First-principles data

ordered Hf0.5Zr0.5S1.5Te0.5 (P3m1) | LDA | calculated band gap: 0.0 eV
Ta3Nb2Mo (P21/m) | r²SCAN | volume: 18 Å³/atom
Au1 Co2 Cu1 Sn4 (P-3m1), (10-10) surface plane, t_film = 3.5 Å | r²SCAN | density of states within about 0.2 eV of the Fermi level: 0.511 states/eV per atom | spin polarisation near the Fermi level: 5.77 % | largest spin moment on one atom: 1.935 μB
La4 Pd1 Pt2 (C2/m) | r²SCAN | electrons per atom (filled shells, La 5d): 2.0 | band centre from the Fermi level (filled shells, La 5d): -2.20 eV | electrons per atom (filled shells, La 4f): 0.2 | band centre from the Fermi level (filled shells, La 4f): -2.52 eV | electrons per atom (filled shells, Pd 4d): 9.2 | band centre from the Fermi level (filled shells, Pd 4d): -3.39 eV
Cl1 Ir1 La2 (R-3m) | r2SCAN+rVV10 | quadrupole coupling size (Cl): 0.382 MHz | highest NQR line (Cl): 0.191 MHz
Cu1 Sc1 Sr1 Te3 (Cmcm) | r2SCAN+rVV10 | bulk modulus: 47 GPa
Mo4 Ni1 Ta5 (P4/mmm) | r²SCAN | mean Bader charge (Ta): 0.65 e | mean Bader charge (Mo): -0.58 e | mean Bader charge (Ni): -0.95 e
Ti3Al (Pm-3n) | HSE06 | bulk modulus: 118 GPa; vs measured: Ti3Al (P63/mmc): bulk modulus = 113 GPa